Computed values

Compound	Symmetry	System	experiment	Functional	Remark	Result
ZnGeAs2	P-4m2	-	ZnGeAs2 (I-42d): standard entropy 150.7 J/(mol K)	r2SCAN	-	vibrational entropy (50 K) 14.8 J/(mol K); vibrational entropy (100 K) 44.8 J/(mol K); vibrational entropy (200 K) 96.4 J/(mol K); vibrational entropy (298 K) 132.4 J/(mol K); vibrational entropy (600 K) 199.6 J/(mol K); vibrational entropy (1000 K) 250.0 J/(mol K)
Co2S	Cmcm, orthorhombic	at 6 GPa	-	PBEsol+DMFT	-	electronic heat capacity coefficient γ 7.506 mJ/(mol K²)
La8CoCu2	C2/m	-	-	r2SCAN	-	energy above hull 45 meV/atom; cohesive energy 4.04 eV/atom; states at Fermi level 0.97 per eV per atom; unenhanced Sommerfeld coefficient 25.1 mJ/(mol K²); density 6.66 g/cm³
Sc2FePt	P4/mmm, tetragonal	-	-	r2SCAN	-	energy above hull 141 meV/atom; cohesive energy 5.24 eV/atom; states at Fermi level 0.94 per eV per atom; unenhanced Sommerfeld coefficient 8.84 mJ/(mol K²); density 8.25 g/cm³; formation energy with spin-orbit coupling -0.632 eV/atom
(HfO2)0.71(Ta2O5)0.219(Y2O3)0.071 glass	-	-	-	r2SCAN+rVV10	a learned potential made the glass	vibrational entropy at 300 K 2.42 k_B per atom; zero-point energy 69.0 meV/atom
CsSr2Cl5	Immm, orthorhombic	-	-	r2SCAN+rVV10	-	vibrational entropy (50 K) 52.8 J/(mol K); vibrational entropy (100 K) 135.2 J/(mol K); vibrational entropy (200 K) 252.0 J/(mol K); vibrational entropy (298 K) 327.2 J/(mol K); vibrational entropy (600 K) 464.0 J/(mol K); vibrational entropy (1000 K) 565.6 J/(mol K)
K2AlF5·H2O	Cmcm, orthorhombic	-	-	r2SCAN	-	isochoric heat capacity (50 K) 51 J/(mol K); isochoric heat capacity (100 K) 106 J/(mol K); isochoric heat capacity (200 K) 169 J/(mol K); isochoric heat capacity (298 K) 202 J/(mol K); isochoric heat capacity (600 K) 238 J/(mol K); isochoric heat capacity (1000 K) 252 J/(mol K)
MoMnFeGa	F-43m, cubic	-	-	PBEsol+DMFT	-	electronic heat capacity coefficient γ 2.376 mJ/(mol K²)
α-PbO	P4/nmm, tetragonal	-	bulk modulus 23.1 GPa (powder, high-pressure X-ray diffraction), heat capacity 45.8 J/(mol K) (298.15 K, evaluated compilation)	r2SCAN+rVV10	-	static bulk modulus 23 GPa; bulk modulus at 0 K 22 GPa; bulk modulus at 300 K 20 GPa; heat capacity at constant pressure at 300 K 44.4 J/(mol K); specific heat at 300 K 0.199 J/(g K)
Ca2N	P-3m1	-	-	r2SCAN+rVV10	-	energy above hull 0.0 meV/atom; cohesive energy 4.00 eV/atom; states at Fermi level 0.25 per eV per atom; unenhanced Sommerfeld coefficient 1.80 mJ/(mol K²); density 2.19 g/cm³
MnAuZn2	I-4m2, tetragonal	-	-	r2SCAN	-	energy above hull 33 meV/atom; cohesive energy 2.59 eV/atom; states at Fermi level 0.36 per eV per atom; unenhanced Sommerfeld coefficient 3.36 mJ/(mol K²); density 10.55 g/cm³; formation energy with spin-orbit coupling -0.208 eV/atom
GeO2	C2/m, monoclinic	-	GeO2 (trigonal, C8 type, P3121): heat capacity 52.09 J/(mol K) (298 K)	r2SCAN, harmonic, at constant volume	-	harmonic heat capacity at 298 K by r2SCAN 50.7 J/(mol K)
Rh12ZnB6	Im-3	-	-	r2SCAN	-	energy above hull 35 meV/atom; cohesive energy 5.78 eV/atom; states at Fermi level 0.76 per eV per atom; unenhanced Sommerfeld coefficient 34.2 mJ/(mol K²); density 10.44 g/cm³
HfCu7Al5	Imm2	-	-	r2SCAN	-	energy above hull 16 meV/atom; cohesive energy 4.27 eV/atom; states at Fermi level 0.26 per eV per atom; unenhanced Sommerfeld coefficient 8.1 mJ/(mol K²); density 7.20 g/cm³; formation energy with spin-orbit coupling -0.297 eV/atom
Pt3AgRu4	P2/m, monoclinic	-	-	PBEsol+DMFT	-	electronic heat capacity coefficient γ 26.096 mJ/(mol K²)
SnHf2SiO8	Immm, orthorhombic	-	-	r2SCAN	-	lowest optical phonon at the zone centre (negative if imaginary) 57.77 cm⁻¹; mean linear thermal expansion coefficient at 300 K 4.135 10⁻⁶/K; mean Grüneisen parameter at 300 K 1.072; heat capacity at constant pressure at 300 K 217.1 J/(mol K); entropy at 298.15 K 199.6 J/(mol K)